farringtonite (Mg₃(PO₄)₂) | vdW-DF2 | unit-cell parameter a 5.152 angstrom | cell length b 8.368 angstrom | c-axis length 8.976 angstrom | lattice parameter β 120.63 deg; vs lab value: a = 7.604, b = 8.239, c = 5.079 Å (farringtonite, Mg3(PO4)2-I, 298 K, P21/n setting, powder XRD, on the paper's own axes)
MnPt5Zn2 [I4/mmm] | DFT (r2SCAN) | Fermi-level DOS including spin-orbit effects 0.57 per eV per atom | SOC-corrected cohesive energy 4.50 eV/atom
TlNbOCl₄ [Pbca] | r2SCAN+rVV10 | effective hole mass parallel to b 0.75 m_0 | hole mass along the a-axis 3.4 m_0 | effective hole mass along the crystallographic c axis 4.4 m_0
scandium zinc oxide Sc₂Zn₂O₅ [P-3m1] | DFT (r2SCAN) | volume per atom 12 Å3/atom
Ca2Ni3IrSb4 [P-4m2] | DFT (r2SCAN) | Vzz at the Ca nucleus -0.41 ×10²¹ V/m² | asymmetry parameter η of the Ca EFG tensor 0.38 | magnitude of e²qQ/h at the Ca site 0.403 MHz | highest nuclear quadrupole resonance frequency of calcium 0.085 MHz
lutetium tantalum niobium oxide Lu₂TaNbO₈ [I-4] | DFT (LDA) (remark: doubtful: it includes the strain energy of another functional's geometry) | formation energy -3.5 eV/atom
LiInMo3O8 [P3m1], O vacancy, site 3d at 0.16 0.84 0.78, in the growth that favours it most | r2SCAN with HSE06 band edges | E_form at the VBM (q = +2) -0.01 eV | E_form at the VBM (q = +1) 0.99 eV | E_form at the VBM (q = 0) 2.06 eV | E_form at the VBM (q = -1) 4.18 eV | E_form at the VBM (q = -2) 6.90 eV
MgInBr₂Cl [P4/mmm], +3% [110] uniaxial strain | DFT (LDA) | lowest ω_opt(Γ) (< 0 if imaginary) -39.57 1/cm
BaPt(PO4)2 [C2/m] | DFT (r2SCAN) | K/G 1.86 | longitudinal speed of sound 4.92 km s⁻¹ | transverse sound velocity 2.75 km s⁻¹ | average elastic wave velocity vm 3.07 km s⁻¹ | Debye characteristic temperature 383 K | glass limit of κ_lat 1.0 W/(m·K)
Sr-Pd-Cu-Ga compound SrPd₄Cu₂Ga [R-3m] | DFT (r2SCAN) | Im ε_inter at ħω = 3 eV 8.6 | Im ε_inter at ħω = 5 eV 4.8
Mo-Cr compound Mo₁₁Cr₅ [Pm] | DFT (r2SCAN) | electronic density of states at the Fermi level N(EF) 0.35 per eV per atom
Ba2CdIn7 [P-4m2] | DFT-PBEsol | volume per atom 29 Å3/atom
La-Zn-In compound La₂ZnIn₃ [Pmm2] | DFT (r2SCAN) | ρ × λ (worst axis) 32.4 ×10⁻¹⁶ Ω m²
titanium chromium antimonide Ti₄CrSb₂ [I4/mcm] | r2SCAN with spin–orbit coupling | μ_orb of Ti (spins ∥ c) -0.002 μB | μ_orb of Cr (spins ∥ c) -0.005 μB | orbital moment of Ti for a-axis magnetisation -0.003 μB | orbital moment of Cr for a-axis magnetisation -0.010 μB
copper cobalt oxide Cu₂CoO₃ [Pmmn] | r2SCAN+U | K/G 2.31 | longitudinal speed of sound 5.30 km s⁻¹ | transverse sound velocity 2.78 km s⁻¹ | average elastic wave velocity vm 3.11 km s⁻¹ | Debye characteristic temperature 427 K | glass limit of κ_lat 1.3 W/(m·K)
BaSi6ON8 [Imm2], (110) surface, ending in half a plane of Ba over N | DFT (r2SCAN) | surface energy γ̄ (mean of top and bottom surfaces) 1.79 J m-2 | energy of filled surface states above the top of the valence band 0.23 eV | E_CBM − ESS (lowest unoccupied surface state) 0.89 eV | isotropic part of the mean tensile surface stress -0.3 N/m